Simulation summary

According to r2SCAN + SOC, cubic Ca₆ZrS₈ [Fm-3m] has a r²SCAN bandgap including SOC of 2.43 eV.
At the r2SCAN + SOC level, KInW2O8 [P-3m1] shows a r²SCAN bandgap including SOC of 5.16 eV.
At the r2SCAN + SOC level, cubic Fr₂TlScF₆ [Fm-3m] shows a r²SCAN bandgap including SOC of 5.21 eV.
According to r2SCAN + SOC, trigonal LuCuS₂ [P3m1] has a r²SCAN bandgap including SOC of 1.62 eV.
According to r2SCAN + SOC, trigonal MgAs₂O₆ [P-31m] has a r²SCAN bandgap including SOC of 4.05 eV.
At the r2SCAN + SOC level, triclinic CaB₄O₆F₂ [P-1] shows a r²SCAN bandgap including SOC of 6.50 eV.
According to r2SCAN + SOC, orthorhombic Cs₂KAlP₂ [Ibam] has a r²SCAN bandgap including SOC of 1.60 eV.
According to r2SCAN + SOC, orthorhombic silver metaniobate (AgNbO₃) [Pbcm] has a r²SCAN bandgap including SOC of 2.05 eV. Measurements on AgNbO3 (Pbcm) find a band gap of 2.8 eV (polycrystal, UV-vis absorption).
According to r2SCAN + SOC, LiAcSbH [P3m1] has a r²SCAN bandgap including SOC of 1.71 eV.
At the r2SCAN + SOC level, triclinic NaZn₂(HPO₄)(PO₄) [P-1] shows a r²SCAN bandgap including SOC of 4.72 eV.
According to r2SCAN + SOC, Cs2RbCd2F7 [I4/mmm] has a r²SCAN bandgap including SOC of 4.45 eV.
According to r2SCAN + SOC, K2Ni3Se4 [Fddd] has a r²SCAN bandgap including SOC of 0.63 eV.
At the r2SCAN + SOC level, LaBiO3 [P21/c] shows a r²SCAN bandgap including SOC of 2.07 eV.